How well do first-principles methods describe chalcopyrite ZnGeAs2?

### Volume
| source | value | notes |
|---|---|---|
| BLYP | 25.52 Å³/atom | calculated |
| PBE0 | 22.7 Å³/atom | calculated |
| DFT (LDA) | 21.77 Å³/atom | calculated |
| DFT-PBE | 23.49 Å³/atom | calculated |
| MACE-MPA-0 (machine-learned potential) | 23.46 Å³/atom | calculated |
| r²SCANh | 22.41 Å³/atom | calculated |
| r²SCAN-L | 22.82 Å³/atom | calculated |
| OFR2 | 22.15 Å³/atom | calculated |
| AM05 | 22.45 Å³/atom | calculated |
| rev-vdW-DF2 | 23.04 Å³/atom | calculated |
| DFT (r2SCAN) | 22.53 Å³/atom | calculated |
| optB88-vdW | 23.33 Å³/atom | calculated |
| hybrid DFT (HSE06) | 22.77 Å³/atom | calculated |
| rVV10 | 23.96 Å³/atom | calculated |
| lab | 22.40 Å³/atom | diffraction |

### Pressure slope of the gap
| source | value | notes |
|---|---|---|
| DFT (r2SCAN) | 92.6 meV/GPa | calculated |
| lab | 97 meV/GPa | direct gap |

### Lattice constant a
| source | value | notes |
|---|---|---|
| DFT-PBE | 5.751 Å | calculated |
| hybrid DFT (HSE06) | 5.7 Å | calculated |
| DFT (LDA) | 5.596 Å | calculated |
| r²SCAN+D4 | 5.652 Å | calculated |
| PBE0 | 5.696 Å | calculated |
| rev-vdW-DF2 | 5.713 Å | calculated |
| optB86b-vdW | 5.7 Å | calculated |
| LAK | 5.774 Å | calculated |
| optB88-vdW | 5.737 Å | calculated |
| BLYP | 5.869 Å | calculated |
| DFT-PBEsol | 5.661 Å | calculated |
| DFT (r2SCAN) | 5.674 Å | calculated |
| SCAN | 5.658 Å | calculated |
| vdW-DF2 | 5.931 Å | calculated |
| lab | 5.672 Å | chalcopyrite, 298 K |
| lab | 5.67 Å | chalcopyrite, X-ray diffraction |
| lab | 5.671 Å | chalcopyrite, 298 K |

### Lattice thermal conductivity at 300 K
| source | value | notes |
|---|---|---|
| DFT (r2SCAN) | 19.76 W/(m K) | calculated |
| Boltzmann equation in r²SCAN+rVV10 | 20.6 W/(m K) | calculated |
| DFT-PBEsol | 17.43 W/(m K) | calculated |
| Boltzmann equation in the hybrid HSE06 | 19.4 W/(m K) | calculated |
| Boltzmann equation in r²SCAN | 19.6 W/(m K) | calculated |
| PET-MAD-S 1.6 (machine-learned potential) | 21.38 W/(m K) | calculated |
| PET-OMAD-S (machine-learned potential) | 16.34 W/(m K) | calculated |
| Boltzmann equation in the hybrid HSE06, by the Boltzmann equation in HSE06 | 19.3 W/(m K) | calculated |
| PET-OMat-S (machine-learned potential) | 14.4 W/(m K) | calculated |
| Boltzmann equation in PET-MAD, on a structure that the potential relaxed and DFT didn't, by the Boltzmann equation in a learned potential | 21.49 W/(m K) | calculated |
| lab | 11 W/(m K) | thermal conductivity, 300 K |
| lab | 10.5 W/(m K) | thermal conductivity, 298 K |
| lab | 0.114 W/(cm K), or 11.4 W/(m K) | thermal conductivity, chalcopyrite |

### Debye temperature
| source | value | notes |
|---|---|---|
| WC | 318.7 K | calculated |
| DFT (LDA) | 328 K | calculated |
| PBE0 | 337 K | calculated |
| DFT-PBE | 310.3 K | calculated |
| rev-vdW-DF2 | 310 K | calculated |
| HSE06+D3 | 340 K | calculated |
| r²SCAN+D3 | 336 K | calculated |
| hybrid DFT (HSE06) | 335 K | calculated |
| DFT (r2SCAN) | 337 K | calculated |
| DFT-PBEsol | 321.2 K | calculated |
| optB88-vdW | 308 K | calculated |
| B3LYP | 329 K | calculated |
| SOGGA11 | 284.7 K | calculated |
| MACE-MPA-0 (machine-learned potential) | 269.6 K | calculated |
| lab | 263 K | from elastic constants |

### Highest zone-center phonon (calculated without LO-TO splitting)
| source | value | notes |
|---|---|---|
| hybrid DFT (HSE06) | 278.5 cm⁻¹ | calculated |
| BLYP | 242.7 cm⁻¹ | calculated |
| PET-OMAD-S (machine-learned potential) | 266.1 cm⁻¹ | calculated |
| PET-OMat-S (machine-learned potential) | 258.1 cm⁻¹ | calculated |
| PET-OMAD-S+D3(BJ) (machine-learned potential) | 277.4 cm⁻¹ | calculated |
| DFT-PBEsol | 268.3 cm⁻¹ | calculated |
| SevenNet-0 (machine-learned potential) | 226.7 cm⁻¹ | calculated |
| DFT (LDA) | 276.6 cm⁻¹ | calculated |
| CHGNet 0.3.0 (machine-learned potential) | 166.2 cm⁻¹ | calculated |
| DFT-PBE | 256.3 cm⁻¹ | calculated |
| WC | 272.1 cm⁻¹ | calculated |
| r²SCAN+rVV10 | 275 cm⁻¹ | calculated |
| DFT (r2SCAN) | 271.6 cm⁻¹ | calculated |
| lab | 276 cm⁻¹ | room-temperature micro-Raman |

### Entropy at 300 K
| source | value | notes |
|---|---|---|
| PET-OMAD-S (machine-learned potential) | 135.9 J/(K mol ZnGeAs2) | calculated |
| DFT-PBEsol | 135.7 J/(K mol ZnGeAs2) | calculated |
| lab | 150.7 J/(mol K) | standard entropy |

### Melting point
| source | value | notes |
|---|---|---|
| DFT-PBEsol | 861.6 K | calculated |
| lab | 875 °C, or 1148 K | or peritectic or liquidus temperature |

### Hole mobility at 300 K
| source | value | notes |
|---|---|---|
| PBEsol on HSE06 bands+SOC | 781.8 cm²/(V s) | calculated |
| lab | 55 cm²/(V s) | 295 K |
| lab | 23 cm²/(V s) | chalcopyrite |

### Lattice constant c
| source | value | notes |
|---|---|---|
| hybrid DFT (HSE06) | 11.21 Å | calculated |
| AM05 | 11.2 Å | calculated |
| vdW-DF-cx | 11.2 Å | calculated |
| PBE0 | 11.2 Å | calculated |
| optB88-vdW | 11.34 Å | calculated |
| r²SCAN+rVV10 | 11.15 Å | calculated |
| r²SCAN+D3 | 11.14 Å | calculated |
| DFT (LDA) | 11.09 Å | calculated |
| DFT-PBEsol | 11.2 Å | calculated |
| DFT (r2SCAN) | 11.2 Å | calculated |
| B3LYP | 11.4 Å | calculated |
| DFT-PBE | 11.36 Å | calculated |
| vdW-DF3-opt2 | 11.28 Å | calculated |
| BEEF-vdW | 11.44 Å | calculated |
| lab | 11.153 Å | chalcopyrite, 298 K |